Calculated properties

With HISS, we obtain for the (010) facet of monoclinic GaInSe$_{3}$ in Cc (11.9-Å-thick slab) (remark: doubtful: it includes the strain energy of another functional's geometry) a surface energy of 0.3 J/m². Calculations on orthorhombic SnZrO$_{4}$ in Cmmm with G₀W₀@r2SCAN (with r2SCAN's spin-orbit coupling added) yield a computed least direct gap by G0W0 with spin-orbit coupling of 4.45 eV and a computed excess of the least direct gap over the band gap by G0W0 with spin-orbit coupling of 0.00 eV. Calculations on orthorhombic Zr$_{3}$CBi in Cmmm with r²SCAN yield a states at Fermi level with spin-orbit coupling of 0.63 per eV per atom. With r2SCAN+rVV10, we obtain for orthorhombic Ag$_{2}$SrTeSe$_{4}$ in Imma a band centre from the Fermi level (filled shells, Se 4p) of -2.67 eV. With r²SCAN, we obtain for orthorhombic AlTa$_{3}$ in Cmcm a colour CIELAB (L*) of 79, a colour CIELAB (a*) of -1, a colour CIELAB (b*) of 4 and a colour CIELAB (C*) of 4. Calculations on tetragonal Al$_{4}$Ta$_{2}$Zr in I4/mmm with HSE06 yield a volume of 17 Å³ per atom. Calculations on triclinic C$_{12}$H$_{13}$ClN$_{2}$OS in P$\bar{1}$ with r2SCAN+rVV10 yield a quadrupole coupling size (S) of 33.4 MHz, a highest NQR line (S) of 18.4 MHz, a field gradient Vzz (Cl) of 35.4 ×10²¹ V/m², a field gradient's asymmetry (Cl) of 0.12, a quadrupole coupling size (Cl) of 69.9 MHz and a highest NQR line (Cl) of 35.1 MHz. Calculations on orthorhombic PdCs$_{2}$ClF$_{3}$ in Amm2 with r²SCAN yield a mean electron mass of 3.40 electron masses. With HSE06, we obtain for Ag vacancy in Ag2GeTe2S in Cmc21 a transition level above valence band (0/-1) of 0.05 eV and a transition level below conduction band (0/-1) of 0.63 eV. With r²SCAN, we obtain for tetragonal Pt$_{5}$Y$_{4}$Ca in P4/mmm an electrons per atom (filled shells, Y 4d) of 2.1, a band centre from the Fermi level (filled shells, Y 4d) of -3.14 eV, an electrons per atom (filled shells, Pt 5d) of 9.1 and a band centre from the Fermi level (filled shells, Pt 5d) of -3.38 eV. Calculations on orthorhombic Y$_{2}$SrS$_{4}$ in Pnma (temperature: 600 K) with r²SCAN yield a lattice thermal conductivity within one 100 nm grain (a) of 0.73 W/(m K), a lattice thermal conductivity within one 100 nm grain (b) of 1.7 W/(m K) and a lattice thermal conductivity within one 100 nm grain (c) of 0.96 W/(m K). With r2SCAN with HSE06 band edges, we obtain for Cl on the S site in triclinic Cu$_{3}$Ag$_{3}$P$_{2}$S$_{8}$ in P1 (at (0.4, 0.5, 0.78), Wyckoff 1a) a unpaired electrons (charge +1) of 0.00, a unpaired electrons (charge 0) of 1 and a unpaired electrons (charge -1) of 0.00. Calculations on orthorhombic AuMgRbTe$_{2}$ in Cmme with PET-OMAD-S (machine-learned potential) yield a shear modulus (Hill average) of 5.98 GPa, a Young's modulus (Hill average) of 16.10 GPa, a Poisson's ratio (Hill average) of 0.347, a longitudinal speed of sound in a polycrystal of 2.120 km/s, a transverse speed of sound in a polycrystal of 1.027 km/s and an elastic Debye temperature of 107.2 K. With HSE06, we obtain for tetragonal ZrBaN$_{2}$ in P4/nmm (external pressure of 16 GPa) a computed band gap of 1.9 eV. When ZrBaN2 (P4/nmm) at ambient pressure is measured, the band gap is 1.97 eV (polycrystal, optical absorption edge). With r²SCAN, we obtain for a GaN channel with an a-Ge$_{0.6}$Mg$_{0.4}$O$_{1.37}$N$_{0.15}$ dielectric (remark: a learned potential made the glass) an insulator density of 3.839 g/cm³ and an insulator's optical permittivity of 2.988. Calculations on tetragonal zinc tetraphosphide (ZnP$_{4}$) in P4$_{1}$2$_{1}$2 with r2SCAN + SOC (remark: The undoped crystal's own electrons and holes change the coefficient by 10 μV/K or more up to 10¹⁸ per cm³ at 900 K, and the second set's often at heavier doping and lower temperature too. Those values hang on the gap, and on giving electrons and holes the same relaxation time. r2SCAN usually makes a gap too narrow. HSE06 gives these bands a gap of 1.55 eV) yield a undoped carriers of each sign (600 K) of 7.8e+15 per cm³ and a undoped carriers of each sign (900 K) of 5.5e+17 per cm³. Calculations on orthorhombic PdSrBa$_{5}$ in Immm with r²SCAN yield a plasma frequency of 1.79 eV, a rms Fermi velocity of 3.13 ×10⁵ m/s, a resistivity times mean free path of 50.3 ×10⁻¹⁶ Ω m², a lowest plasma frequency of 1.32 eV, a highest plasma frequency of 2.11 eV and a resistivity times mean free path along best axis of 37.3 ×10⁻¹⁶ Ω m². With HSE06, we obtain for trigonal Pd$_{2}$Rh$_{2}$Ni in P$\bar{3}$m1 a computed band gap of 0.0 eV. Calculations on tetragonal AuFeSc$_{2}$C in P4/mmm (external pressure of 4 GPa) with r2SCAN+rVV10 yield a volume of 15 Å³ per atom. With r²SCAN, we obtain for orthorhombic Na$_{3}$YC$_{3}$O$_{9}$ in Ama2 (remark: signs depend on the cell's orientation) an ions' part of the Pockels coefficient (r33) of -2.41 pm/V, an ions' part of the Pockels coefficient (r13) of -0.04 pm/V, an ions' part of the Pockels coefficient (r51) of -0.10 pm/V, an ions' part of the Pockels coefficient (r42) of -0.53 pm/V and an ions' part of the Pockels coefficient (r23) of -0.51 pm/V. With r²SCAN, we obtain for orthorhombic ZnAuMn$_{4}$N$_{2}$ in Amm2 an electrons per atom (filled shells, N 2p) of 4.4 and a band centre from the Fermi level (filled shells, N 2p) of -5.40 eV. Calculations on cubic RhNiF$_{6}$ in Fm$\bar{3}$m with HSE06 yield a computed band gap of 2.0 eV. Calculations on monoclinic InGeS$_{3}$ in C2/m with GW (G₀W₀@HSE06) yield a computed band gap of 2.0 eV. With r2SCAN+rVV10, we obtain for TlPuBr4 in C2/m an electrons per atom (filled shells, Tl 6s) of 2.0, a band centre from the valence band top (filled shells, Tl 6s) of -4.13 eV, an electrons per atom (filled shells, Tl 6p) of 0.7, an electrons per atom (filled shells, Pu 6d) of 1.8, an electrons per atom (filled shells, Pu 5f) of 5.3 and a band centre from the valence band top (filled shells, Pu 5f) of -0.53 eV.